[r2SCAN0] Mg2Si (Fm-3m): elastic tensor component C33 = 134 GPa, elastic tensor component C44 = 52.3 GPa, elastic tensor component C66 = 52.3 GPa; vs observed: C44 = 46 GPa
[r²SCAN] CaMgZnGa2 (I-4m2, No. 119): unscreened Drude plasma energy = 5.59 eV, minimum unscreened plasma energy over polarizations = 5.53 eV, lowest-energy plasmon = 12.59 eV, solar absorptance of an opaque sample = 40 %, visible transmittance T_vis at a film thickness of 10 nm = 20 %, hyperbolic window width = 0.00 eV
[r2SCAN+SOC] Nb2MoAu2 (I4/mmm, No. 139): mean density of states in a window of roughly ±0.2 eV centred on EF = 0.527 states/eV per atom
[r²SCAN] Sr2CuGe2 (C2/m, No. 12): Vzz(Cu) = 7.74 ×10²¹ V/m², Cu quadrupolar asymmetry parameter ηQ = 0.22, absolute value of eQV_zz/h at the copper nucleus = 41.2 MHz, position of the highest-frequency peak in the copper NQR spectrum = 20.8 MHz